β-aluminum telluride was studied in r²SCAN+rVV10, where its elastic constant (C46) equals 1.0 GPa.
As1 Br3 Tl1 (C2/m, monoclinic) was studied in r²SCAN+rVV10, where its field gradient Vzz (Tl) equals -9.27 ×10²¹ V/m², its field gradient's asymmetry (Tl) equals 1, its field gradient Vzz (As) equals -28.0 ×10²¹ V/m², its field gradient's asymmetry (As) equals 0.38, its quadrupole coupling size (As) equals 211 MHz and its highest NQR line (As) equals 108 MHz.
Within r2SCAN, CrNiAs (P-62m) is found to have a density of 7.62 g/cm³, an energy above competing phases of -68 meV/atom, a cohesive energy of 3.99 eV/atom and a states at Fermi level of 0.26 per eV per atom.
Hg1 O6 Se2 Tl2 (R-3m, rhombohedral) was studied in r2SCAN, where its field gradient's asymmetry (Tl) equals 0.00, its field gradient Vzz (Se) equals -32.5 ×10²¹ V/m², its field gradient's asymmetry (Se) equals 0.00, its field gradient Vzz (O) equals 12.9 ×10²¹ V/m² and its field gradient's asymmetry (O) equals 0.28.
Within r²SCAN shifted to the HSE06 gap, Ba3 O9 Rh2 (R-3c, rhombohedral) is found to have a refractive index at 589 nm (across c) of 3.17 and a refractive index at 589 nm (along c) of 3.64.
Within r²SCAN+U, Nb1 O5 W1 (C2/c, monoclinic) (remark: One compound that might be among its lowest competing phases, W8O21 (from the Materials Project, space group Pbam, with 116 atoms in its primitive cell), went uncalculated, so the energy above the hull may be too low) is found to have an energy above hull of 32 meV/atom.
Be1 Cl4 Cs2 (Pnma, orthorhombic) was studied in r²SCAN+rVV10, where its elastic constant (C44) equals 8.6 GPa, its elastic constant (C55) equals 9.6 GPa and its elastic constant (C66) equals 10.2 GPa.
FeCoB2 (Imm2) (on the lattice of FeRuB2) was studied in PBEsol, where its magnetic moment equals 0.08 μB per atom.
magnesium indium telluride (I422, tetragonal) (at 4 GPa) was studied in PBEsol, where its volume equals 28.3 Å³ per atom.
Cu1 Ga1 Se1 Te1 (Cc, monoclinic) was studied in PET-OMat-S (machine-learned potential) (remark: without LO-TO splitting), where its highest zone-center phonon equals 217 cm⁻¹.
Mo6 Pb1 Sn1 (Pm-3, cubic) (+1.5% biaxial strain parallel to (001), zero out-of-plane strain) was studied in PET-OMAD-S (machine-learned potential), where its energy relative to the unstrained cell equals 11.84 meV/atom and its mean in-plane stress, positive in tension equals 7.372 GPa.
aluminum niobate (P2/c, monoclinic) was studied in HSE06, where its calculated least direct gap equals 5.01 eV, its density equals 5.11 g/cm³ and its energy above competing phases equals 38 meV/atom.